Compound	Symmetry	experiment	Theory	Remark	Result
SRO	P6₃/mmc	SrRuO3 (perovskite, Pnma): ordered moment 1.4 μB (for Ru, neutron diffraction)	HSE	-	largest absolute integrated magnetization in any Ru atomic sphere 0.95 μ_B; largest absolute integrated magnetization in any O atomic sphere 0.17 μ_B
La8Ag2Sn	C2/m	-	r²SCAN	-	ħω_p (intraband, unscreened) 2.45 eV; smallest principal value of unscreened ħω_p 1.94 eV; lowest plasmon energy ħω_pl 10.69 eV; quasi-static Q_LSPR (−ε1/ε2) at 633 nm 0.53; solar energy absorption of an opaque layer 34 %; visible light transmittance of a 10 nm film 26 %
V5MnRu6	Cmmm	-	r²SCAN	-	plasma frequency 3.83 eV; root mean square (RMS) electron velocity on the Fermi surface 3.08 ×10⁵ m/s; product of electrical resistivity ρ and carrier mean free path λ 12.1 ×10⁻¹⁶ Ω m²; plasma frequency along the direction where it is lowest 3.65 eV; largest principal plasma frequency 4.01 eV; resistivity–mean free path product along the best axis 10.5 ×10⁻¹⁶ Ω m²
CsCl-type CsF	Pm-3m	-	r2SCAN shifted to the HSE06 gap	-	direct absorption onset at α = 10 μm⁻¹ 8.45 eV; coefficient of direct absorption for 589 nm light 0.00 per μm; ideal solar cell efficiency for a 0.5 μm thick absorber with direct absorption only 0.0 %
Li4RhSiO6	C2	-	r²SCAN	-	electric field gradient Vzz at Rh -17.6 ×10²¹ V/m²; EFG asymmetry parameter η at the Rh site 0.33; electric field gradient Vzz at Si 0.62 ×10²¹ V/m²; EFG asymmetry parameter η at the Si site 0.24
TiP-type hafnium phosphide	-	-	r²SCAN	-	modulus of elasticity in shear 90 GPa; elastic modulus 226 GPa
ordered Hf₀.₅Ti₀.₅O₂	P2₁/m	-	r²SCAN	-	volume per atom 10.7 Å³/atom
Pnma NiGe(101) on P63mc PbI2(0001) [4H polytype]	-	-	r2SCAN+rVV10	this method failed a lab check: work of separation	interface separation energy 0.62 J/m2
Y₈SiBi₃Te₄	R3̄m	-	r2SCAN+rVV10	-	minimum Y–Si interatomic distance 2.90 Å; minimum Y–Bi interatomic distance 3.07 Å; minimum Y–Te interatomic distance 3.10 Å
TeO2	P-1	TeO2 (P41212): transverse speed of sound 0.617 km/s (slow shear wave); TeO2 (P43212): mean speed of sound 1.907 km/s (single crystal, 303 K), Debye temperature 232 K (calorimetric, specific heat down to 0.06 K); TeO2 (tetragonal, P41212): longitudinal speed of sound 3.512 km/s (298 K, Hill average from single-crystal constants, ultrasonic pulse)	r2SCAN+rVV10	-	K/G 1.99; longitudinal sound velocity 3.23 km/s; sound velocity vT (shear mode) 1.77 km/s; Debye sound velocity vD 1.97 km/s; TD 238 K; minimum lattice contribution to the thermal conductivity 0.62 W/(m K)
La6RuRhPt2	R3	-	r²SCAN	-	g(EF) 0.69 per eV per atom
RbNp(PO₄)₂	P3̄	-	r²SCAN	-	unsigned on-site spin magnetic moment (Np, w/ SOC) 1.65 μ_B; net spin moment with SOC 1.79 μB per formula unit
Ca2PF	Pmmn	-	r²SCAN	without LO-TO splitting	highest Γ-point phonon frequency 347 1/cm
ordered Cs₀.₅K₀.₅BF₄	R3̄m	-	r²SCAN	-	5p orbital population per Cs atom (occupied states) 6.0; occupied Cs 5p band centre relative to the VBM -3.31 eV; 3p orbital population per K atom (occupied states) 6.0; occupied K 3p band centre relative to the VBM -8.58 eV; 2p orbital population per B atom (occupied states) 0.8; occupied B 2p band centre relative to the VBM -3.90 eV
ScZr₄Ti	C2/c	-	r²SCAN	-	electric field gradient Vzz at Sc -2.54 ×10²¹ V/m²; EFG asymmetry parameter η at the Sc site 0.46; Sc quadrupolar coupling magnitude 13.5 MHz; highest nuclear quadrupole resonance frequency of scandium 2.84 MHz; electric field gradient Vzz at Ti 4.38 ×10²¹ V/m²; EFG asymmetry parameter η at the Ti site 0.21
MnIrZn₄	Cmcm	-	r²SCAN	-	enthalpy of formation -0.24 eV per atom
Sr₂AlSbO₆	Fm3̄m	-	r²SCAN	-	volume per atom 11.7 Å³/atom
film of hexagonal Cr₂AlC(0001) on cubic GaSb(110)	-	-	r2SCAN+rVV10	this method failed a lab check: work of separation	interface separation energy 2.80 J/m2
La₂Rh₃InGe₄	P4̄m2	-	r²SCAN	-	In quadrupolar coupling magnitude 78.1 MHz; highest nuclear quadrupole resonance frequency of indium 13.0 MHz
Ra2GaHP4O14	P-1	-	r²SCAN	-	mean Bader effective charge QB of Ra 1.75 e; mean Bader effective charge QB of Ga 2.12 e; mean Bader effective charge QB of H 0.68 e; mean Bader effective charge QB of P 3.87 e; mean Bader effective charge QB of O -1.56 e
Ni₂RhPt₈	C2/m	-	r²SCAN	-	mean Bader effective charge QB of Ni 0.52 e; mean Bader effective charge QB of Rh 0.27 e; mean Bader effective charge QB of Pt -0.17 e
TaNi9As2	P4/mmm	-	r²SCAN	-	elastic constant C11 300 GPa; elastic constant C12 169 GPa; elastic constant C13 158 GPa; elastic constant C33 283 GPa; elastic constant C44 80.9 GPa; elastic constant C66 104 GPa
Ba₃Mn₄Hg₂As₄	I4/mmm	-	r²SCAN	-	volume per atom 25.2 Å³/atom
C₂H₁₄Mn₂N₂O₁₀P₂	P1	-	r2SCAN+U+rVV10	-	K/G 3.00; longitudinal sound velocity 5.68 km/s; sound velocity vT (shear mode) 2.73 km/s; Debye sound velocity vD 3.07 km/s; TD 449 K; minimum lattice contribution to the thermal conductivity 1.5 W/(m K)